| crystal | space group | system | theory | remark | calculated direct gap E_g,dir [eV] | experiment |
|---|---|---|---|---|---|---|
| Cd3ZnS4 | P-4m2 | - | PBEsol | - | 1.157 | - |
| KLaS2 | R-3m | - | PBEsol+D3(BJ) | - | 2.765 | - |
| AlBN2 | R3m | - | GLLB-SC | - | 6.207 | - |
| antifluorite Li2Se | - | [001] axis strained by +1.6%, remaining dimensions unchanged | r2SCAN | - | 3.999 | - |
| tetragonal rutile SnO2 | - | - | PBEsol | - | 0.920 | band gap = 3.6 eV (n-type) |
| ordered CdS0.5Se0.5 | P3m1 | - | WC | - | 0.632 | - |
| BN | Fmm2 | - | rev-vdW-DF2 | - | 4.537 | BN (hexagonal (h-BN), P63/mmc): smallest direct gap = 6.4 eV (film, 300 K, photocurrent spectroscopy) |
| Ga2AlAs2Sb | P3m1 | ε_[11-20] = +0.5%, uniaxial | mBJ | - | 0.587 | - |
| frankdicksonite (BaF2) | - | 8 GPa | PBE | - | 7.577 | BaF2 (Fm-3m) at ambient pressure: smallest direct gap = 11.0 eV (far-UV reflectance) |
| LiMgN | F-43m | - | GW (G0W0 from PBEsol) | - | 3.751 | LiMgN (alloy, Fm-3m): band gap = 3.2 eV (photoacoustic spectroscopy) |
| K3Sb | P63/mmc | 2 GPa | HSE06@PBE | - | 1.233 | K3Sb (hexagonal, Na3As type, P63/mmc): band gap = 1.1 eV (n-type) |
| CsCl-type KCl (110) surface | - | t_film = 13.2 Å | r²SCAN+D4 | - | 5.117 | bulk KCl (NaCl structure, Fm-3m): band gap = 8.5 eV (approximate value) |
| KNa2CuO2 | I4mm | - | HSE06 | - | 3.554 | - |
| ordered Ga0.25Al0.75N | I-42m | biaxially strained by -1.5% in the (100) plane | PBEsol | - | 3.207 | Ga0.25Al0.75N (alloy, wurtzite, P63mc): band gap = 5.25 eV (film, 300 K, deep-UV photoluminescence) |
| ZrCoSb | F-43m | in the TiCoSb lattice | LDA | - | 1.836 | - |
| fluorite CdF2 | - | 12 GPa | GW (G0W0 from PBE) | - | 6.509 | CdF2 (Fm-3m) at ambient pressure: smallest direct gap = 8.7 eV |
| hexagonal H2CdO2 | - | biaxially strained by -1% in the (0001) plane | HSE06@PBE | - | 3.714 | - |
| half-Heusler LiZnN | - | 10 GPa | HSE03 | - | 2.125 | LiZnN (F-43m) at ambient pressure: band gap = 1.91 eV (at an unstated temperature) |
| rock-salt KF | - | - | PBEsol | - | 6.170 | band gap = 10.8 eV |
| tetragonal GeO2 | - | - | r2SCAN | - | 2.275 | band gap = 4.68 eV (rutile, 10 K, optical absorption) |
| SiSe2 | P3221 | - | HSE06@PBE | - | 2.471 | - |
| beta-SnSe | - | ε_[001] = +1.6%, uniaxial | HSE06@PBE | doubtful | 0.736 | unstrained SnSe (orthorhombic, Pnma): smallest direct gap = 1.2 eV (300 K) |
| α-quartz SiO2 | P3221 | (0001) surface, 11.0 Å film | HSE06@PBE | - | 5.504 | bulk SiO2 (P42/mnm): optical gap = 8.75 eV (single crystal, 290 K, optical absorption threshold) |
| InGa5P3As3 | P31m | (10-10) surface, 18.1 Å film | r2SCAN | - | 1.327 | - |